Calculated properties

| Crystal | Space group | Case | Theory | Remark | Volume [A^3/atom] | experiment |
|---|---|---|---|---|---|---|
| CaHgO2 | R-3m | - | HSEsol | - | 17 | - |
| fcc Al | - | -1% uniaxial strain along [110] | DFT-PBEsol | - | 16 | unstrained Al (Fm-3m): volume = 16.60 Å³/atom (diffraction) |
| cubic BeZn₃Se₄ | P-43m, No. 215 | - | PET-OMAD-S (machine-learned potential) | - | 21 | - |
| rhombohedral CdCoTe₂ | R3m, No. 160 | - | DFT (LDA) | not the ground state | 27 | - |
| monoclinic RbReO₂Cl₄ | C2, No. 5 | no spin | r2SCAN+rVV10 | - | 24 | - |
| Hf3Zr3TcSb2 | P-62m | - | DFT (r2SCAN) | - | 22 | - |
| rhombohedral ordered TlBr₀.₅Cl₀.₅ | R-3m, No. 166 | - | DFT (r2SCAN) | - | 35 | - |
| tetragonal IrCuAl₂ | P4/mmm, No. 123 | - | DFT (LDA) | - | 13 | - |
| hexagonal MnCoSi | P-62m, No. 189 | - | DFT (r2SCAN) | - | 12 | MnCoSi (Pnma): volume = 12.34 Å³/atom (diffraction) |
| orthorhombic WMoSe₂I₂ | Imm2, No. 44 | - | DFT (r2SCAN) | - | 25 | - |
| monoclinic Li₂ZnGeS₄ | Pc, No. 7 | - | DFT (r2SCAN) | - | 20 | volume = 19.84 Å³/atom (296 K, diffraction) |
| orthorhombic Gd₃Os | Pnma, No. 62 | - | DFT (r2SCAN) | - | 27 | - |
| cubic K₃P | Fm-3m, No. 225 | - | WC | - | 30 | - |